First-principles data

formula; space group; functional; PBEsol vibrational entropy S_vib at 298 K [J/(mol K)]; PBEsol-calculated frequency of the lowest-lying cell-doubling phonon (negative for an unstable mode) [cm-1]; PBEsol wavenumber of the highest mode at q = 0 with no LO-TO correction [cm-1]; mean vibrational frequency calculated with the PBEsol functional [cm-1]; PBEsol zero-point energy [meV atom⁻¹]; ω_upper/ω_lower for the first phonon band gap (PBEsol, 1 if none); observed
LiCe2HO3; Immm; PBEsol, harmonic; 140.0; 79; 1461; 395; 73.4; 1.14; -
WGe2 (tungsten digermanide); I4/mmm, no. 139; PBEsol, harmonic; 94.2; 100; 267; 173; 32.3; 1; -
MnTb2N3; Immm, no. 71; PBEsol, harmonic; 130.8; 76; 692; 319; 59.3; 1.09; -
Cu3SbSe4; I-42m; PBEsol, harmonic; 313.6; 38; 208; 138; 25.7; 1.05; standard entropy = 358 J/(mol K) (298 K, EMF)
BaSmFe2O5; P4/mmm; PBEsol, harmonic; 225.0; 53; 495; 265; 49.3; 1; -
ZnErCsTe3; Cmcm, no. 63; PBEsol, harmonic; 291.6; 11; 187; 93; 17.3; 1; -
ZrNi2P2; I4/mmm; PBEsol, harmonic; 133.5; 72; 455; 236; 43.9; 1.15; -
HgTe (mercuric telluride); F-43m, no. 216; PBEsol, harmonic; 106.8; 19; 109; 84; 15.7; 1.21; "standard entropy = 106.69 J/(mol K); HgTe (zinc blende, F-43m): highest zone-centre phonon = 116 cm⁻¹ (film, 1.5 K, resonant Raman scattering)"